First-principles data

Formula & Symmetry & Case & Method & Result & measured \\
\hline
B2 ScAg & Pm-3m & - & vdW-DF-cx & E_f -0.31 eV atom⁻¹ & formation enthalpy -52.5 kJ/mol \\
SnSiS3(0 1 0) surface & P21/c & Sn-terminated, with S and S beneath & r2SCAN+rVV10 & specific surface energy 0.40 J m⁻² & - \\
intermetallic YHf2Co2 & I4/mmm & - & r²SCAN & density of states at the Fermi level 0.58 per eV per atom & - \\
intermetallic Ni8Pt & I4/mmm & - & r²SCAN & plasma frequency 6.38 eV; r.m.s. Fermi speed 3.84 ×10⁵ m/s; ρ·λ 6.16 ×10⁻¹⁶ Ω m²; minimum unscreened plasma frequency 6.12 eV; largest principal plasma frequency 6.50 eV; resistivity scaling figure of merit ρλ for the best axis 6.05 ×10⁻¹⁶ Ω m² & - \\